At the DFT-r2SCAN level, MgNiGe (Pnma, No. 62) shows a mean linear thermal expansion (1000 K) of 15.4 ppm/K. According to r2SCAN+U, CaFe4V2O12 (P63/mmc, No. 194) has a formation energy of -2.10 eV per atom. According to DFT-r2SCAN, the (10-10) surface of Gd2Tl (P63/mmc) (ending in half a plane of Gd over GdTl) has a moment within spheres of topmost atoms (Gd) of 7.71 μB. At the r2SCAN+rVV10 level, AuSn4P2 (C2/m) (remark: metallic, and in good metals electrons carry most of the heat) shows a bulk over shear modulus of 2.61, a longitudinal sound speed of 3.59 km/s, a transverse sound speed of 1.81 km/s, a mean sound speed of 2.03 km/s, a Debye temperature of 208 K and a minimum lattice thermal conductivity of 0.48 W/(m K). According to DFT-r2SCAN, HfTi3Ta (P-1, No. 2) has a states at Fermi level with spin-orbit coupling of 1.00 per eV per atom and a cohesive energy with spin-orbit coupling of 5.42 eV/atom. At the r2SCAN+rVV10 level, a rhombohedral CaSnF6(01-12)/layered LiNbO2(0001) stack shows a work of separation of 0.72 J/m², a shortest distance across of 1.90 Å and an interface dipole of 3.51 eV. According to r2SCAN+rVV10, TlThSe2Cl (P21/m) has an electron mass (along b) of 0.86 m_e and an electron mass (along a) of 1.4 m_e. According to DFT-r2SCAN, Ho3GaO6 (Cmc21, No. 36) (remark: signs depend on the cell's orientation) has an ions' part of the Pockels coefficient (r33) of 1.48 pm/V, an ions' part of the Pockels coefficient (r23) of -0.77 pm/V, an ions' part of the Pockels coefficient (r51) of -0.64 pm/V, an ions' part of the Pockels coefficient (r13) of -0.43 pm/V and an ions' part of the Pockels coefficient (r42) of -0.42 pm/V. At the DFT-r2SCAN level, YZr5P6 (C2/m, No. 12) shows a bulk modulus of 132 GPa. According to DFT-r2SCAN, ScNiAs (F-43m) has a mean electron effective mass of 0.86 electron masses. According to HSE06+SOC, the interface of GeSn (12.5% Sn) with Si0.875Ge0.0625Sn0.0625, coherently strained to (110)-oriented Ge0.9Sn0.1 has an electron barrier from the first layer into the second of -0.141 eV, a hole barrier from the first layer into the second of 0.511 eV, a calculated first layer's gap of 0.295 eV and a calculated second layer's gap of 0.666 eV. According to r2SCAN+U+rVV10, CrBr2 (C2/m, No. 12) has a mean Bader charge (Cr) of 1.26 e and a mean Bader charge (Br) of -0.63 e. At the DFT-r2SCAN level, U2Ir (C2/m) shows a net magnetic moment of 0.00 μB per atom. Measurements on InN (F-43m) find a highest zone-centre phonon of 457 cm⁻¹ (film, Raman scattering). According to DFT-PBEsol, B1 InN (remark: without LO-TO splitting) has a highest zone-center phonon frequency of 273 cm⁻¹. According to r2SCAN+SOC, Y2ScIn3Te6 (C2/m, No. 12) (remark: The undoped crystal's own electrons and holes change the coefficient by 10 μV/K or more up to 10¹⁹ per cm³ at 300 K, up to 10¹⁹ at 600 K and up to 10²⁰ at 900 K, and the second set's often at heavier doping and lower temperature too. Those values, of which some even have their sign reversed, hang on the overlap, and on giving electrons and holes the same relaxation time. r2SCAN can close a real gap. HSE06 gives these bands no gap) has a undoped conductivity over relaxation time (300 K) of 7.1 ×10¹⁸ per Ω m s, a undoped conductivity over relaxation time (600 K) of 9.9 ×10¹⁸ per Ω m s and a undoped conductivity over relaxation time (900 K) of 13 ×10¹⁸ per Ω m s. According to DFT-r2SCAN, Ni4ZnSn (C2/m, No. 12) has a unscreened plasma energy of free electrons of 5.25 eV, a least unscreened plasma energy over polarisations of 4.66 eV, a lowest plasmon of 16.44 eV, a plasmonic quality −ε1/ε2 at 633 nm of 0.50, a sunlight absorbed by an opaque piece of 38 % and a daylight through a 10 nm film of 38 %. According to r2SCAN+rVV10 with HSE06 band edges, the Se_i defect in YBiSe3 (P21/m, No. 11) (in the growth regime where the defect forms most readily) (remark: further charges may be stable) has a formation energy with Fermi level at valence band top (charge -2) of 4.04 eV. According to PET-MAD-S 1.6 (machine-learned potential), Zr2P2O (C2/m, No. 12) (under biaxial strain of -1% in the (100) plane) has a lowest optical phonon at the zone centre (negative if imaginary) of 97.57 cm⁻¹. According to r2SCAN+rVV10, C6H4Cu2N2S2 (Ama2, No. 40) has an electrons per atom (filled shells, Cu 3d) of 9.7, a band centre from the valence band top (filled shells, Cu 3d) of -1.88 eV, an electrons per atom (filled shells, C 2p) of 2.5, a band centre from the valence band top (filled shells, C 2p) of -6.16 eV, an electrons per atom (filled shells, N 2p) of 3.5 and a band centre from the valence band top (filled shells, N 2p) of -5.68 eV. At the r2SCAN+rVV10 level, Cs4HF3 (Pm-3m, No. 221) shows an isochoric specific heat at 298 K of 0.309 J/(g K). According to r2SCAN+SOC, electrons as charge carriers in RbAuBr4 (P21/c, No. 14) (remark: The undoped crystal's own electrons and holes change the coefficient by 10 μV/K or more up to 10¹⁸ per cm³ at 900 K, and the second set's often at heavier doping and lower temperature too. Those values hang on the gap, and on giving electrons and holes the same relaxation time. r2SCAN usually makes a gap too narrow) has a highest power factor over relaxation time (300 K) of 11 ×10¹⁰ W/(m K² s), a highest power factor over relaxation time (600 K) of 11 ×10¹⁰ W/(m K² s) and a highest power factor over relaxation time (900 K) of 9.8 ×10¹⁰ W/(m K² s). According to DFT-r2SCAN, La2Pt4Zn3Ga (P-4m2, No. 115) has an interband ε2 (3 eV) of 10 and an interband ε2 (5 eV) of 6.2. At the DFT-r2SCAN level, the (001) surface of Ti3V2N4 (C2/m) (12.4 Å film) shows a mean distance to the nearest neighbour of 1.986 Å, a distance between the film's outermost nuclei of 10.65 Å and a shortest distance between two atoms of 1.880 Å. At the DFT-r2SCAN level, K2PO4 (P21/c, No. 14) shows an energy above hull of 36 meV/atom, a cohesive energy of 4.59 eV/atom and a density of 2.64 g/cm³.